First-principles data

Q: What does r²SCAN give for Ga3ZnY3 in C2/m?
A: The log moment slope with log volume is 0.21 and the hydrostatic bulk modulus is 75.6 GPa.

Task: estimate the r²SCAN result for InNiCoMg in F-43m.
Answer: log moment slope with log volume 1.00 and hydrostatic bulk modulus 107 GPa

Q: What does r²SCAN give for Pd3Fe in Pmmn?
A: The log moment slope with log volume is 0.14 and the hydrostatic bulk modulus is 184 GPa.
Measurements on Pd3Fe (atomically ordered cubic (Cu3Au type), Pm-3m) find a bulk modulus of 188 GPa (single crystal, high-pressure single-crystal neutron diffraction).

Task: estimate the r²SCAN result for IrNi4Ca2Sb3 in P-4m2.
Answer: log moment slope with log volume 6.44 and hydrostatic bulk modulus 101 GPa

Q: What does r²SCAN give for ZnFeMn2C in P4/mmm?
A: The log moment slope with log volume is 0.89 and the hydrostatic bulk modulus is 133 GPa.

Q: What does r²SCAN give for Zr4C2Te in R-3m?
A: The log moment slope with log volume is -0.56 and the hydrostatic bulk modulus is 134 GPa.

Q: What does r²SCAN give for NiCe2B10 in Pbam?
A: The log moment slope with log volume is 4.36 and the hydrostatic bulk modulus is 176 GPa.

Task: estimate the r²SCAN result for La2MnRh4Ge3 in P-4m2.
Answer: log moment slope with log volume 0.51 and hydrostatic bulk modulus 133 GPa

Task: estimate the r²SCAN result for PdCo2 in P-3m1.
Answer: log moment slope with log volume 0.38 and hydrostatic bulk modulus 204 GPa

Q: What does r²SCAN give for ZrLaBa2O6 in C2/m?
A: The log moment slope with log volume is 0.48 and the hydrostatic bulk modulus is 103 GPa.

Q: What does r²SCAN give for ScAg2F6 in Pnnm?
A: The log moment slope with log volume is 0.02 and the hydrostatic bulk modulus is 22.6 GPa.

Task: estimate the r²SCAN result for Ag2La4C in C2/m.
Answer: log moment slope with log volume 1.78 and hydrostatic bulk modulus 44.4 GPa

Q: What does r²SCAN give for VNi2Pt in I-4m2?
A: The log moment slope with log volume is 9.12 and the hydrostatic bulk modulus is 238 GPa.

Task: estimate the r²SCAN result for ScGdGe2O7 in C2.
Answer: log moment slope with log volume 0.01 and hydrostatic bulk modulus 124 GPa

Q: What does r²SCAN give for VMnPd2 in P4/mmm?
A: The log moment slope with log volume is 0.66 and the hydrostatic bulk modulus is 147 GPa.

Task: estimate the r²SCAN result for Fe6Ni5Ga in Immm.
Answer: log moment slope with log volume 0.51 and hydrostatic bulk modulus 186 GPa

Q: What does r2SCAN+U give for CrNiTeO6 in P-31c?
A: The log moment slope with log volume is 0.20 and the hydrostatic bulk modulus is 148 GPa.

Task: estimate the r²SCAN result for VPt7Ge2 in I4/mmm.
Answer: log moment slope with log volume 1.34 and hydrostatic bulk modulus 210 GPa

Q: What does r²SCAN give for InMgSc6 in P4/mmm?
A: The log moment slope with log volume is 0.47 and the hydrostatic bulk modulus is 58.2 GPa.

Task: estimate the r²SCAN result for SnYLa in I4/mmm.
Answer: log moment slope with log volume 0.49 and hydrostatic bulk modulus 53.2 GPa

Q: What does r2SCAN+rVV10 give for MnHo6Te2 in P-62m (remark: 4f moments left out)?
A: The log moment slope with log volume is 0.50 and the hydrostatic bulk modulus is 60.6 GPa.

Task: estimate the r²SCAN result for AlCo6Ge in P4/mmm.
Answer: log moment slope with log volume 0.79 and hydrostatic bulk modulus 191 GPa

Q: What does r²SCAN give for Mn4Co8Ga3As in R-3m?
A: The log moment slope with log volume is 0.64 and the hydrostatic bulk modulus is 197 GPa.

Q: What does r²SCAN give for Fe2P3Se in Pm?
A: The log moment slope with log volume is 2.83 and the hydrostatic bulk modulus is 143 GPa.